formula & space group & case & observed & method & remark & volume [Å³ per atom] \\
\hline
CrIrO₄ & No. 47 & - & - & r2SCAN & - & 10.1 \\
Sr7Ge2Te2S7 & P3m1 & - & - & r2SCAN & - & 27.5 \\
ZrO₂ & No. 137 & uniaxial [110] strain of +3% & unstrained ZrO2 (P42/nmc): volume = 11.16 Å³/atom (diffraction) & rigid-ion Morse (force field) & doubtful & 11.2 \\
KGdGeTe₄ & No. 4 & - & - & r2SCAN & - & 36.2 \\
Tl₂Mn₃Br₈ & No. 166 & - & - & r2SCAN+U+rVV10 & - & 31.6 \\
Na₂Au₈InAl₇ & No. 1 & - & - & r2SCAN & - & 21.1 \\
α-Sn & Fd-3m & - & volume = 34.19 Å³/atom (diffraction) & PBEsol & - & 35.0 \\
NbC₂ & No. 191 & - & - & r2SCAN+D3(BJ) & - & 8.9 \\
Mo & - & uniaxial [111] strain of +3% & unstrained Mo (Im-3m): volume = 15.58 Å³/atom (diffraction) & spline MEAM (force field) & - & 16.0 \\
B3 BeTe & - & at 1 GPa & - & GFN1-xTB (tight binding) & - & 21.2 \\
NaCl & - & - & volume = 21.99 Å³/atom (293 K, diffraction) & AM05 & - & 23.0 \\
alpha-ThNi₂P₂ & - & - & - & r2SCAN & - & 15.8 \\